{"formula": "CdSb-type zinc monoarsenide", "xc": "Slack's formula on r2SCAN's elastic constants", "lattice thermal conductivity at room temperature from the Slack model [W m⁻¹ K⁻¹]": 5.4, "experiment": "thermal conductivity 2 W/(m K) (295 K, total conductivity measured at 2-400 K)"}